Computed values

When NaSr3TaAs4 (C2) is calculated with PBE, the theoretical least direct gap is 1.11 eV. When GaP incorporating 45% InP and 10^18.27 magnesium atoms per cm³, grown at 1000 °C with anion share 0.65 under a hydrogen pressure of 10^−1 bar and subsequently heat-treated at 475 °C is calculated with r²SCAN, the log10 of the holes per cm³ is 18.17, the log10 of the compensating charge per cm³ is 13.59 and the supersaturation is -0.526 eV. When CsAu (Pm-3m) (uniaxial strain ε = -3.6% along [001]) is calculated with PBE, the electron effective mass is 0.23 electron masses. When InTa7O19 (P-6c2) is calculated with HSE06, the theoretical least direct gap is 3.70 eV, the theoretical band gap with spin-orbit coupling is 3.61 eV, the density is 8.47 g/cm³ and the energy above competing phases is 34 meV/atom. We ran rVV10 on a sheet of 2H-TaS2 (3 layers thick) and found that its cleavage energy is 0.50 J/m². We ran PBE on ZrCu2Zn (Fm-3m) and found that its density is 7.83 g/cm³, its energy above competing phases is -22 meV/atom, its cohesive energy is 3.82 eV/atom and its states at Fermi level is 0.34 per eV per atom. We ran the study of a defect (r²SCAN, against HSE06's band edges) on H_i in spinel ZnRh2O4 and found that its defect's formation energy in mid-gap, under the growth that favours it is 2.00 eV and its formation energy of interstitial H⁺ at the valence-band top is 0.34 eV. We ran PBE on LiMnVF6 (P42nm) and found that its largest atomic moment is 4.15 μB, its magnetisation is 0.32 T and its lead of parallel spins over the best other order is -23 meV per magnetic atom. We ran rev-vdW-DF2 on BP (P-6m2) and found that its volume is 16.1 Å³ per atom. Experimentally, BP (F-43m) has a volume of 11.77 Å³/atom (diffraction). When Rb2MgPb (P4/nmm) is calculated with r²SCAN, the volume is 48.7 Å³ per atom. We ran r²SCAN on Ir2S3 (Pbcn) and found that its density is 10.10 g/cm³, its energy above competing phases is -18 meV/atom and its cohesive energy is 5.13 eV/atom. In the lab, it shows a density of 10.2 g/cm³ and a cohesive energy of 5.06 eV per atom. When a sheet of Sb4SSe2Te3 (Cm) (2 layers) is calculated with PBE+D3(BJ), the cleavage energy is 0.43 J/m². When pyrochlore AgSbO3 is calculated with r²SCAN, the volume is 13.6 Å³ per atom. When it is measured, the volume is 13.44 Å³/atom (298 K, diffraction). We ran PBE on strontiofluorite (SrF2) ((001)-plane biaxial strain: -1.2%) and found that its volume is 16.8 Å³ per atom. Experiment gives unstrained SrF2 (Fm-3m) a volume of 15.54 Å³/atom (diffraction). When LaSi2Ge2 (P-3m1) is calculated with r²SCAN, the lowest optical phonon at the zone centre (negative if imaginary) is 93.89 cm⁻¹. When B2SbP (P-4m2) is calculated with PET-MAD-S 1.6+D3(BJ) (machine-learned potential), the energy of mixing from BP and BSb in the F-43m structure is 144.4 meV/atom.